Simulation summary

compound	space group	case	experiment	method	remark	result
KBa₄Bi₃O	I4/mcm, No. 140	-	-	r²SCAN+rVV10	-	second-order elastic constant C11 52.2 GPa; second-order elastic constant C12 11.7 GPa; second-order elastic constant C13 17.0 GPa; second-order elastic constant C33 47.4 GPa; second-order elastic constant C44 19.8 GPa; second-order elastic constant C66 15.8 GPa
Hf₂Mo₂C₃	C2/m, No. 12	-	-	r2SCAN	-	real part ε_1 of the complex permittivity for 633 nm light 9.3; ε_2 at 633 nm 18
Pt3AgP	C2/m	-	-	r2SCAN	-	second-order elastic constant C46 6.1 GPa
YAgS₂	P3m1, No. 156	-	-	r2SCAN	-	ordinary refractive index 2.490; refractive index n_c (E ∥ c) 2.494
Sr2BiSbO2S3	P-1	P-1 order with 80% unlike pairs	-	MACE-MPA-0 (machine-learned potential)	-	polycrystalline shear wave velocity 1.643 km s⁻¹; θ_D from the mean sound velocity 193.3 K
Zr₄IrAl	I422, No. 97	-	-	r2SCAN	-	second-order elastic constant C11 178 GPa; second-order elastic constant C12 116 GPa; second-order elastic constant C13 97.6 GPa; second-order elastic constant C33 173 GPa; second-order elastic constant C44 43.7 GPa; second-order elastic constant C66 23.1 GPa
thallium dilead pentabromide	I4/mcm, No. 140	-	-	HSE06	-	computed band gap 3.72 eV
LiNbO3-type gallium ferrite	-	-	FeGaO3 (Pna21): ordered moment = 4.5 μB (for Fe, Fe2 site); FeGaO3 (orthorhombic Pc2_1n, Pna21): saturation moment per atom = 0.09 μB (ceramic, 5 K, vibrating sample magnetometry)	HSE06	-	maximum local magnetic moment 3.97 Bohr magnetons; μ_0M_s 0.00 T; energy of the lowest non-ferromagnetic order relative to the ferromagnetic state -142 meV per magnetic atom
MgCdS₂	P-4m2, No. 115	hole carriers	-	r²SCAN with spin–orbit coupling	-	max. power factor/τ (Seebeck magnitude ≥ 100 μV/K, T = 300 K) 18 ×10¹⁰ W/(m K² s)
Ba₅V₅O₁₄	P-3m1, No. 164	Bi_V defect (site 2 of 3), substituted fraction x = 1/5	-	BEEF-vdW	-	substitution energy 3.65 eV
CaZn3Te4	P-4m2	-	-	LDA	-	computed band gap 1.04 eV
Y₆MoO₁₂	R-3, No. 148	Mo_Y defect	-	r²SCAN with HSE06 band edges	further charges may be stable	no. of unpaired e⁻ (charge +3) 0.00; no. of unpaired e⁻ (charge +2) 1